First-principles data

Formula; Symmetry; System; Functional; Remark; Result; measured
tetragonal thorium nickel silicide ThNi2Si2; I4/mmm, #139; V_Ni^{0}, nickel chemical potential at its upper limit; r²SCAN; -; formation energy 1.6 eV; -
monoclinic HfZrO4 (001)/bcc Nb (100) interface; -; -; r²SCAN+rVV10; "an idealized interface; this method failed its lab check"; "inverse interface capacitance with frozen ions -2.1 m²/F; added equivalent oxide thickness with frozen ions -0.7 Å"; -
tetragonal Ti3Cu4 intermetallic; I4/mmm, #139; (101) slab, terminated by half a layer of Ti over Cu and Ti; r²SCAN; -; tensile surface stress averaged over directions 2.0 N/m; -
perovskite-type Rh3EuB; -; -; r²SCAN; -; formation energy -0.5 eV per atom; -
monoclinic strontium tellurite; P21/c, #14; absolute temperature 600 K; r²SCAN; -; "cubic forces at classical thermal displacements percent of harmonic 24; four phonon percent of heat carrying phonons scattering 21; tunnelling percent of conductivity 35"; -
monoclinic indium tin sulfide In14Sn5S26; Cm, #8; -; r²SCAN; -; "nearest neighbours (In–S) 2.48 Å; nearest neighbours (Sn–S) 2.66 Å"; -
YInF6; Fm-3m; Mg on Y's site; r²SCAN with HSE06 band edges; further charges may be stable; emission width at 300 K (electron capture at charge 0) 0.83 eV; -
Ni5(TeO3)4Cl2; C2/c; -; HSE; -; sizes of the largest moments within atomic spheres (Ni) 1.71 μB; -
hexagonal chromium disilicide; -; -; r²SCAN; -; "electronic permittivity 26.8; ionic permittivity 27.1; refractive index 5.18; birefringence 0.446; reflectance below the gap 0.457; electronic polarisability 7.43 Å³ per formula unit"; "electronic permittivity 30 (optical reflectivity); CrSi2 (P6222): refractive index 2.458 (at 400 nm, polycrystalline film)"
monoclinic C2H6Ag2N12; C2/c, #15; conduction-band electrons; HSE06 with spin–orbit coupling; The electrons are so heavy that they may hop rather than move in bands, which the calculation assumes; "Seebeck coefficient at 900 K (doping 1e+18 per cm³) -772 μV/K; Seebeck coefficient at 900 K (doping 1e+19 per cm³) -578 μV/K; Seebeck coefficient at 900 K (doping 1e+20 per cm³) -378 μV/K; Seebeck coefficient at 900 K (doping 1e+21 per cm³) -171 μV/K"; -
tetragonal RePd2Co intermetallic; I4/mmm, #139; -; DFT-LDA; without LO-TO splitting; highest zone-center phonon 284 cm⁻¹; -
monoclinic Lu2Te4O11; C2/c, #15; -; r²SCAN; -; "hole mass (at 3° from c) 1.2 m_e; hole mass (across that direction) 6.4 m_e"; -